Calculated properties

formula & symmetry & case & method & remark & result & observed \\
\hline
platinum antimonide Pt₃Sb & I4/mmm & - & r²SCAN & - & mass density 17.46 g cm⁻³; cohesive energy E_c 5.08 eV per atom; electronic density of states at the Fermi level N(E_F) 0.13 per eV per atom & - \\
TlI-type AgCl & Cmcm & - & PET-OMat-S (machine-learned potential) & - & E_form -0.53 eV per atom & AgCl (cubic, Fm-3m): formation enthalpy = -127 kJ/mol (298 K) \\
TlCuThTe₂Se & Cmcm & - & r2SCAN+rVV10 & - & E_form -0.98 eV per atom & - \\
hafnium vanadium molybdenum carbide HfVMoC₂ & R3m & - & PBEsol & without LO-TO splitting & highest-frequency Γ mode without LO–TO splitting 674 cm⁻¹ & - \\
CsTaCl6 & R-3 & - & rev-vdW-DF2 & - & calculated energy band gap 2.75 eV & - \\
ZrGa₃ intermetallic & I4/mmm & - & optB88-vdW & - & volume per atom 17.9 Å³ per atom & volume = 17.21 Å³/atom (diffraction) \\
silver cadmium indium selenide Ag₂Cd₅In₄Se₁₂ & I222 & - & r2SCAN+rVV10 & - & calculated energy band gap 0.85 eV & - \\
(112̄0)-oriented In₅PAs₄ surface & R3m & 4.3 Å film & PBEsol & - & surface energy γ 0.46 J/m^2 & - \\
K6Po2Te & P-62m & - & r2SCAN+rVV10 & - & mass density 3.46 g cm⁻³; decomposition energy ΔE_d (compound minus competing phases) -1 meV atom⁻¹; cohesive energy E_c 2.55 eV per atom & - \\
HgCdAsBr & Pmma & - & r2SCAN+D4 & - & net magnetic moment μ 0.00 μB per atom & - \\
MgSO₄·H₂O & C2/c & - & evGW0 & - & calculated energy band gap 10.09 eV & - \\
CsAg(NO3)2 & C2/m & - & r2SCAN+rVV10 & - & G 9 GPa; Young's modulus 24 GPa & - \\
rubidium nickel aluminum oxide RbNi₂AlO₆ & P3̄1m & - & HSE06 & - & calculated smallest direct gap 3.45 eV & - \\
GaB₂N₃ & Imm2 & +1.6% biaxial strain in the (001) plane, other dimensions held & PBEsol & - & static relative permittivity 9.6 & - \\
PdSn₄ intermetallic & Im3̄m & - & r2SCAN, for the best-conducting or the mean polarisation & - & lowest plasmon excitation energy (polarization-averaged or polarized along the best-conducting direction) 12.83 eV & - \\
ReNCl₄ & I4 & - & r2SCAN+rVV10 & - & mass density 4.20 g cm⁻³; decomposition energy ΔE_d (compound minus competing phases) 108 meV atom⁻¹; cohesive energy E_c 3.65 eV per atom & - \\
magnesium-doped Ga₂O₃ with a dopant concentration of 10^15.6 cm⁻³, annealed at 700 °C after growth at 700 °C, an anion share of 1 and a hydrogen partial pressure of 10^0 bar & - & - & r2SCAN & hydrogen from H2 or its compound with the anion, whichever gives it the lower chemical potential & E_A − E_V 0.385 eV & - \\
SiGe₅N₈ & I4̄ & neutral Si-on-Ge antisite (site 2 of 2), 28-atom cell & PBEsol & - & average outward relaxation of the first-neighbor shell around the defect -0.094 angstrom; largest host-atom relaxation distance 0.098 angstrom & - \\
nickeline (NiAs) & - & at 10 GPa & PBEsol & - & softest optical mode frequency at q = 0 (negative if unstable) 136.7 cm⁻¹ & - \\
hcp Mg & P6₃/mmc & - & PET-OMAD-S (machine-learned potential) & - & Hill shear modulus 19.65 GPa; E_Hill 49.75 GPa; C11 62.87 GPa; C12 25.17 GPa; C13 18.91 GPa; C33 67.65 GPa & shear modulus = 17.7 GPa (hexagonal), Young's modulus = 45 GPa (soft), C11 = 59.3 GPa (single crystal), C12 = 25.9 GPa (single crystal, 300 K), C13 = 21.4 GPa (single crystal), C33 = 61.7 GPa (hexagonal, single crystal, 293 K, ultrasonic) \\
BN & F-43m & at 4 GPa & RPBE & - & electron effective mass 0.39 m₀ & - \\
ScRh₂In intermetallic & Fm3̄m & - & r²SCAN & - & mass density 9.30 g cm⁻³; cohesive energy E_c 5.25 eV per atom; electronic density of states at the Fermi level N(E_F) 0.16 per eV per atom & - \\
cadmium platinum fluoride CdPtF₆ & R3̄ & - & r²SCAN & - & E_form -1.92 eV per atom & - \\
MgCd3Se4 & P-43m & start: HSE06 & GW (G0W0@HSE06) & - & calculated energy band gap 2.53 eV & - \\